First-principles data

- rock-salt NaBr (Fm-3m): GGA-PBEsol shear modulus (VRH average) 12.62 GPa, VRH Young's modulus 31.90 GPa, C<sub>11</sub> 48.32 GPa, C<sub>12</sub> 9.67 GPa, C<sub>44</sub> 9.42 GPa, Poisson's ratio from the Hill-averaged bulk and shear moduli 0.264 [measured: shear modulus 11.58 GPa (NaCl structure, polycrystal, 298 K, Voigt-Reuss-Hill average of single-crystal constants, from single-crystal elastic constants), Young's modulus 29 GPa, C11 38.7 GPa (rock-salt, single crystal, 293 K), C12 10.01 GPa (300 K), C44 9.7 GPa (rock-salt, single crystal, 293 K), Poisson's ratio 0.26 (cubic, 293 K, polycrystal average from single-crystal data)]